First-principles data

GdRh (No. 221) was studied in HSE06+D3, where its atomic volume equals 19 A^3/atom. As measured, GdRh (Pm-3m) has a volume of 20.27 Å³/atom (diffraction). beta-Nb2N (P-31m) was studied in r²SCAN, where its atomic volume equals 13 A^3/atom. Within EAM (force field), Mg2NiAl (No. 194) (-0.75% uniaxial strain along [1-100]) is found to have an atomic volume of 19 A^3/atom. Within rev-vdW-DF2, Nd2Cu2Hg (No. 127) is found to have an atomic volume of 22 A^3/atom. ordered KNa0.5Li0.5Se (No. 115) was studied in optB88-vdW, where its atomic volume equals 27 A^3/atom. Within r²SCAN, La6FePd2 (No. 14) is found to have an atomic volume of 30 A^3/atom. Within HSE06, Au4CuBi4 (No. 121) is found to have an atomic volume of 24 A^3/atom. Within r²SCAN, Mn5RuAl3B6 (No. 38) is found to have an atomic volume of 10 A^3/atom. orthorhombic yttrium indium oxide was studied in CHGNet 0.3.0+D3(BJ) (machine-learned potential), where its atomic volume equals 13 A^3/atom. In the lab, YInO3 (P63cm) shows a volume of 13.86 Å³/atom (diffraction). Li2CdGeO4 (No. 31) was studied in r²SCAN, where its atomic volume equals 12 A^3/atom. Experiment gives it a volume of 11.65 Å³/atom (diffraction). Within rev-vdW-DF2, LaSe5 (No. 63) is found to have an atomic volume of 29 A^3/atom. Within PBEsol, Mg2Zr3H10 (No. 166) is found to have an atomic volume of 9 A^3/atom. Within r²SCAN, YPd4AuHg (No. 65) is found to have an atomic volume of 17 A^3/atom. Within r²SCAN, MgCo2 (No. 227) is found to have an atomic volume of 13 A^3/atom. YTaN2O (No. 46) was studied in r²SCAN, where its atomic volume equals 12 A^3/atom. Within r2SCAN+rVV10, K2PuSbTe4 (P2/m) is found to have an atomic volume of 36 A^3/atom. BeO (beryllium oxide) (No. 223) (at 5 GPa) was studied in Tersoff (force field), where its atomic volume equals 9 A^3/atom. Measurements on BeO (P63mc) at ambient pressure find a volume of 6.90 Å³/atom (diffraction). CuAuCdGeS3Te (P1) (at 4 GPa) was studied in MACE-MPA-0 (machine-learned potential), where its atomic volume equals 22 A^3/atom. Within PET-OMat-S+D3(BJ) (machine-learned potential), SnO (tin monoxide) (No. 64) (at 2 GPa) is found to have an atomic volume of 16 A^3/atom. In experiments on SnO (P4/nmm) at ambient pressure, the volume is 17.46 Å³/atom (diffraction). YIn4GaN6 (No. 26) was studied in r²SCAN, where its atomic volume equals 15 A^3/atom. HfCuSi (No. 194) was studied in LDA, where its atomic volume equals 15 A^3/atom. ScCrC2 (Pmmn) was studied in r²SCAN, where its atomic volume equals 10 A^3/atom. Sb4As2Te3 (P-3m1) was studied in r2SCAN+rVV10, where its atomic volume equals 29 A^3/atom. Within HSE06, L12 NbRh3 is found to have an atomic volume of 14 A^3/atom. When it is measured, the volume is 14.43 Å³/atom (diffraction). Within r²SCAN, ordered AlAs0.8Sb0.2 (No. 44) is found to have an atomic volume of 24 A^3/atom. KPdSn (No. 12) was studied in r²SCAN, where its atomic volume equals 30 A^3/atom. LuIr2 (Fd-3m) was studied in HSE06, where its atomic volume equals 17 A^3/atom. Experimentally, it has a volume of 17.25 Å³/atom (diffraction). MgCu2 (Fd-3m) was studied in r²SCAN, where its atomic volume equals 14 A^3/atom. Measurements on it find a volume of 14.42 Å³/atom (diffraction). Within r²SCAN, InTaN2 (No. 46) is found to have an atomic volume of 17 A^3/atom. Within PET-MAD-S 1.6 (machine-learned potential), Al5B2P2Sb5 (R3m) is found to have an atomic volume of 24 A^3/atom. SrSi2 (strontium disilicide) (No. 166) was studied in r²SCAN, where its atomic volume equals 24 A^3/atom. Measurements on SrSi2 (P4332) find a volume of 23.04 Å³/atom (diffraction). Within PBEsol, CoIrAl2 (No. 139) is found to have an atomic volume of 12 A^3/atom.